1. Ba<sub>6</sub>Te<sub>3</sub>SeS<sub>2</sub> (#12), K substitutional on Ba, Wyckoff 8j, x = 0.25, y = 0.33, z = 0.73: r2SCAN+rVV10 with HSE06 band edges (remark: further charges may be stable) unpaired-spin count for q = 0 1, unpaired-spin count for q = -1 0.00
2. Sc2CuGe2 (C2/m): r²SCAN net magnetization 0.1 μB/atom
3. P-4m2 Si3Ge(112) [diamond structure (110)] on Ia-3 Sc2O3(110): r2SCAN+rVV10 work of separation 1.11 J/m2, shortest interatomic distance across the interface 1.69 Å, interfacial dipole energy 2.26 eV
4. Ga<sub>3</sub>ZnON<sub>3</sub> (#1): r²SCAN electronic contribution to the dielectric constant 5.18, min. optical phonon freq. (Γ point) 95 cm⁻¹, highest Γ-point phonon frequency including LO–TO splitting 738 cm⁻¹, mean polar phonon frequency 445 cm⁻¹
5. HfTi<sub>2</sub>Ga intermetallic (#123): r²SCAN Im ε<sub>inter</sub> at ħω = 0.5 eV 83, Im ε<sub>inter</sub> at ħω = 0.75 eV 51, Im ε<sub>inter</sub> at ħω = 1 eV 47, Im ε<sub>inter</sub> at ħω = 1.25 eV 35, Im ε<sub>inter</sub> at ħω = 1.5 eV 26, Im ε<sub>inter</sub> at ħω = 2 eV 23
6. cadmium titanium oxide CdTiO<sub>3</sub> (#62): HSE calculated minimum direct band gap 3.73 eV, calculated band gap with SOC 3.72 eV [observed: band gap = 2.8 eV (powder, diffuse reflectance)]
7. barium aluminum hydride Ba<sub>2</sub>AlH<sub>7</sub> (#15): r²SCAN √⟨u_a²⟩ of H at 298 K 0.163 Å, root-mean-square displacement of hydrogen atoms along b at 298 K 0.174 Å, H c-axis RMS displacement at 298 K 0.170 Å
8. yttrium scandium germanide Y<sub>3</sub>Sc<sub>2</sub>Ge<sub>3</sub> (#193): r²SCAN local magnetic moment on Y 0.04 Bohr magnetons, local magnetic moment on Sc 0.15 Bohr magnetons